DFT results

CaBe2Ge2-type SrPd₂Sb₂; DFT (r2SCAN); heat of formation: -0.8 eV per atom
β-GeS₂; revPBE+D3; heat of formation: -0.3 eV per atom [measured: formation enthalpy = -125 kJ/mol, or -0.431 eV per atom (at 298 K, by fluorine bomb calorimetry)]
orthorhombic Pd₃Au₂Al (space group No. 65); hybrid DFT (HSE06) (remark: doubtful: it includes the strain energy of another functional's geometry); heat of formation: -0.6 eV per atom
orthorhombic NiAl (space group No. 59); SevenNet-0 (machine-learned potential); heat of formation: -0.6 eV per atom [measured: NiAl (CsCl type, Pm-3m): formation enthalpy = -28.3 kcal/mol (298 K)]
monoclinic Sc₃Br₇Cl (space group No. 8); r2SCAN+rVV10; heat of formation: -2.0 eV per atom
monoclinic ordered Mo₀.₅W₀.₅O₂Cl₂ (space group No. 6); DFT-LDA; heat of formation: -1.8 eV per atom
orthorhombic Tl₂NiI₂Cl₂ (space group No. 69); r2SCAN+U+rVV10; heat of formation: -0.7 eV per atom
cubic WSi (space group No. 198); DFT (r2SCAN); heat of formation: -0.2 eV per atom
triclinic TiTeSe₄O₁₂ (space group No. 2); LAK (remark: doubtful: it includes the strain energy of another functional's geometry); heat of formation: -1.3 eV per atom
Hf₂Si₀.₅Ga₀.₅ (space group No. 140), randomly mixed alloy; DFT (r2SCAN); heat of formation: -0.6 eV per atom
trigonal Cu₄WSe₅ (space group No. 143); r2SCAN+rVV10; heat of formation: -0.3 eV per atom
orthorhombic NbWIrCu (space group No. 25); DFT (PBEsol); heat of formation: -0.1 eV per atom
monoclinic Au₂SnS₃ (space group No. 9); vdW-DF-C09; heat of formation: -0.1 eV per atom
Gd2PtBr2 (space group R-3m); r2SCAN+rVV10; heat of formation: -1.7 eV per atom
tetragonal Zr₅C₂N₃ (space group No. 139); DFT (PBEsol); heat of formation: -1.6 eV per atom
YTiZr (space group P3m1); SevenNet-l3i5 (machine-learned potential); heat of formation: 0.2 eV per atom
Mo₂AlC MAX phase; DFT (r2SCAN); heat of formation: -0.2 eV per atom
chalcopyrite MgSnSb₂; r2SCAN+rVV10; heat of formation: -0.2 eV per atom
rhombohedral NbFe (space group No. 166); DFT (r2SCAN); heat of formation: 0.0 eV per atom
tetragonal Hf₄Ni₄Si₇ (space group No. 139); DFT (r2SCAN); heat of formation: -0.7 eV per atom
rhombohedral Ba₂CuAl (space group No. 160); r2SCAN+rVV10; heat of formation: -0.1 eV per atom
SrMg4Te5 (space group P213); r2SCAN+rVV10; heat of formation: -1.2 eV per atom
CsFePuCl6 (space group C2); r2SCAN+U; heat of formation: -2.0 eV per atom
monoclinic LaBeSbO₅ (space group No. 15); DFT (r2SCAN); heat of formation: -2.6 eV per atom